Simulation summary

Task: estimate the DFT-r2SCAN result for Li<sub>16</sub>BeCl<sub>18</sub> [C222].
Answer: atomic volume 21 A^3/atom

Q: What does PET-OMAD-S (machine-learned potential) give for K2NbBiO6 [Fm-3m]?
A: The lowest zone-centre optic mode frequency (negative when imaginary) is 77.08 cm⁻¹, the direction-averaged lattice contribution to the thermal conductivity at 300 K is 6.472 W/m-K and the average lattice thermal conductivity of the isotopically pure crystal at 300 K is 6.486 W/m-K.

Q: What does r2SCAN+rVV10 with HSE06 band edges give for a bilayer with PtTeSe on top of Mo<sub>0.75</sub>W<sub>0.25</sub>Se<sub>2</sub>?
A: The conduction band offset ΔE<sub>c</sub> (positive if lower in Mo<sub>0.75</sub>W<sub>0.25</sub>Se<sub>2</sub>) is -0.726 eV.

Task: estimate the HISS result for niobium gallium carbide MAX phase [P6<sub>3</sub>/mmc].
Answer: atomic volume 14 A^3/atom

Q: What does DFT-HSE06 give for CsLa(SeO<sub>3</sub>)<sub>2</sub> [C2/c]?
A: The calculated smallest direct band-gap energy E<sub>g</sub>,dir is 5.57 eV and the calculated band gap in the presence of spin-orbit coupling is 5.49 eV.

Task: estimate the DFT-r2SCAN result for the (110) face of Au<sub>2</sub>MnAl [Fm-3m] (terminated by Au<sub>2</sub>MnAl over Au<sub>2</sub>MnAl).
Answer: azimuthally averaged tensile surface stress 2.8 N/m

Q: What does DFT-r2SCAN give for CuTi<sub>8</sub>N<sub>4</sub> [C2/m]?
A: The bulk resistivity times mean free path along the axis where the product is largest is 39.3 ×10⁻¹⁶ Ω m².

Task: estimate the DFT-r2SCAN result for Ru<sub>4</sub>Al<sub>13</sub> [C2/m].
Answer: Ru-4d N(E<sub>F</sub>) per eV per Ru atom 0.41 and Al-3p N(E<sub>F</sub>) per eV per Al atom 0.17

Q: What does DFT-r2SCAN give for Ba<sub>2</sub>CmIrO<sub>6</sub> [Fm-3m]?
A: The calculated band gap in the presence of spin-orbit coupling is 0.00 eV.

Q: What does DFT-HSE06 give for magnesium molybdate [I4<sub>1</sub>/a]?
A: The calculated smallest direct band-gap energy E<sub>g</sub>,dir is 3.96 eV, the calculated band gap in the presence of spin-orbit coupling is 3.91 eV, the mass density is 4.64 g/cm3 and the signed distance to the hull of all other phases (positive above) is 105 meV/atom.
Experimentally, MgMoO4 (C2/m) has an optical gap of 4.97 eV (the energy at which the edge's Urbach tails converge, from 100 to 500 K, by optical absorption, on a single crystal) and a band gap of 4.97 eV (single crystal, optical absorption edge).

Task: estimate the DFT-r2SCAN result for SrLaAu2Ge2 [Imm2].
Answer: magnitude of the La quadrupole coupling constant 22.2 MHz, max. NQR freq. (La) 4.76 MHz, V<sub>zz</sub>(Ge) -3.83 ×10²¹ V/m², magnitude of the Ge quadrupole coupling constant 18.2 MHz and max. NQR freq. (Ge) 3.00 MHz

Task: estimate the DFT-r2SCAN result for Pd6Al5 [Immm].
Answer: modulus of rigidity 42.2 GPa, elastic modulus (E) 116 GPa, Poisson's ratio (μ) 0.37, mass density 7.88 g/cm3, bulk modulus B 152 GPa and universal anisotropy 2.4

Task: estimate the r2SCAN+rVV10 result for Cs3Cu3P2 [R-3m].
Answer: electron density-of-states effective mass 0.92 m_0, conduction-band effective DOS at 300 K 2.2e+19 cm⁻³, gap to the next-higher conduction band 0.00 eV, effective mass (holes) 1.3 m_0, density of states effective mass of holes 2.8 m_0 and 300 K effective density of valence-band states N<sub>V</sub> 1.2e+20 cm⁻³

Q: What does DFT-r2SCAN give for CaAg<sub>5</sub>Sn<sub>2</sub> [Immm]?
A: The CIELAB lightness is 82, the CIELAB a* is 0.00, the colour coordinate b* is 13 and the C*<sub>ab</sub> is 13.

Task: estimate the r2SCAN+rVV10 result for VMoTe<sub>4</sub> [P-6m2].
Answer: per-atom electron population of the occupied Te(5p) states 4.2 and VBM-referenced center of mass of the occupied Te 5p partial DOS -2.97 eV

Q: What does r2SCAN+rVV10 give for C<sub>16</sub>H<sub>16</sub>BeN<sub>2</sub>O<sub>3</sub> [P-1]?
A: The atomic volume is 9 A^3/atom.